Simulation summary

| Crystal | Space group | Functional | Calculated bandgap energy [eV] | expt. |
|---|---|---|---|---|
| monoclinic HgIn₄SeTe₂ | P2/m | HSE06 | 0.00 | - |
| monoclinic AcK₃Sc₂Te₆ | C2/m | r²SCAN+rVV10 | 1.46 | - |
| cubic zirconium(IV) sulfide (ZrS₂) | Fd3̄m | HSE06 | 1.25 | ZrS2 (P-3m1): band gap = 1.68 eV (n-type) |
| B20 ruthenium monosilicide | - | HSE06 | 0.76 | band gap = 0.26 eV (electrical transport) |